CaMgOS (Pca21) by r2SCAN shifted to the HSE06 gap -> onset of direct absorption at 1 per μm 4.55 eV, computed onset above band gap 0.43 eV, onset of direct absorption at 10 per μm 4.89 eV, direct absorption at 589 nm 0.00 per μm, efficiency of an ideal solar cell 0.5 μm thick by direct absorption 0.0 %
Sr2Ga3Sn (Fmmm) by r2SCAN -> plasma frequency 2.14 eV, rms Fermi velocity 4.50 ×10⁵ m/s, resistivity times mean free path 53.1 ×10⁻¹⁶ Ω m², lowest plasma frequency 1.84 eV, highest plasma frequency 2.33 eV, resistivity times mean free path along best axis 46.4 ×10⁻¹⁶ Ω m²
InGaAs (12.5% In)/InGaAs (18.75% In), pseudomorphic on GaAs(001) by HSE06 + SOC -> electron barrier from the first layer into the second -0.0411 eV, hole barrier from the first layer into the second -0.0137 eV, computed first layer's gap 1.09 eV, computed second layer's gap 1.03 eV
SnSTe (P63mc), +1% [1-100] uniaxial strain by HSE03+SOC -> computed band gap 0.00 eV
Fe3Ni (R-3m), (0001) surface plane, 4.8 Å thin film by r2SCAN+rVV10 -> magnetic moment 2.38 μB/atom
BaGa2Se4 (Cccm), electrons as charge carriers by HSE06 + SOC -> Seebeck coefficient at 600 K (doping 1e+18 per cm³) -456 μV/K, Seebeck coefficient at 600 K (doping 1e+19 per cm³) -263 μV/K, Seebeck coefficient at 600 K (doping 1e+20 per cm³) -109 μV/K
CsIO3 (R3m), -2.4% biaxial strain in (0001), no Poisson relaxation by HSE06@PBE -> computed smallest direct gap 3.883 eV [observed: unstrained CsIO3 (R3m): band gap = 4.2 eV (powder)]
TlLuSe2 (R-3m) by HSE06+D3 -> formation energy -1.52 eV/atom
Au3Zn2Al (Cmmm) by r2SCAN -> states at Fermi level with spin-orbit coupling 0.21 per eV per atom
Zn2TiO4 (Imma), (1 0 1) surface plane, terminated by a half layer of Zn, with Zn and 4 O beneath by r2SCAN -> surface energy 1.10 J/m2
TiV2Fe (Immm) by r2SCAN -> resistivity times mean free path along worst axis 15.3 ×10⁻¹⁶ Ω m²
Sb2TeS2 (R3m) by HSE06 + SOC -> undoped Seebeck coefficient with scattering by density of states (600 K) -454 μV/K, undoped Seebeck coefficient with scattering by density of states (900 K) -334 μV/K
C4H7CuNO5 (P21/c) by r2SCAN+rVV10 -> hole mass (along b) 2.6 m_e, hole mass (at 11° from [101]) 30 m_e
Mg2ZnTeO6 (R3) by r2SCAN shifted to the HSE06 gap -> refractive index at 589 nm (across c) 1.88, refractive index at 589 nm (along c) 1.87
AgCu8 (I4/mmm), +2.4% biaxial strain in the (001) plane, other dimensions held by PBEsol -> lowest optical phonon at the zone centre (negative if imaginary) 58.81 cm⁻¹
ZrTaV2Ge2 (P4mm) by PET-OMAD-S (machine-learned potential) -> lowest optical phonon at the zone centre (negative if imaginary) 95.28 cm⁻¹
HfTi7N8 (Fm-3m) by r2SCAN -> mean linear thermal expansion at 300 K 7.8 ppm/K, mean linear thermal expansion from 300 to 1000 K 9.4 ppm/K, fully quasi harmonic thermal expansion at 300 K 8.2 ppm/K, electrons part of thermal expansion 0.1 ppm/K, mean Gruneisen parameter at 300 K 2.04, thermal pressure at 300 K 6.6 MPa/K
Cd4BeTe5 (I-4), (2 1 0) surface plane, Te-terminated, with Cd4BeTe3 beneath by r2SCAN+rVV10 -> tensile surface stress averaged over directions 0.3 N/m
C8H4IO3Re (P212121) by r2SCAN+rVV10 -> quadrupole coupling size (I) 2093 MHz, highest NQR line (I) 628 MHz
Rb2Pd3S4 (Fmmm) by r2SCAN -> nearest neighbours (Pd–S) 2.35 Å, nearest neighbours (Rb–S) 3.56 Å
Y4U2O11 (C2) by r2SCAN+U shifted to the HSE06 gap -> refractive index at long wavelengths 2.08, electronic permittivity 4.31, refractive index at 589 nm 2.13, birefringence at long wavelengths 0.057, birefringence at 589 nm 0.058, Abbe number 25
HgSnSe (Cmme), under 1.5 GPa by r2SCAN -> density of states within about 0.2 eV of the Fermi level 0.121 states/eV per atom
Cd5HgSe6 (Cm), I_Se center (site 4 of 6), substituted fraction x = 1/18 by HSE06 -> substitution energy 1.09 eV
Ti2AlSb3 (P-4m2) by r2SCAN -> quadrupole coupling size (Al) 9.26 MHz, highest NQR line (Al) 2.78 MHz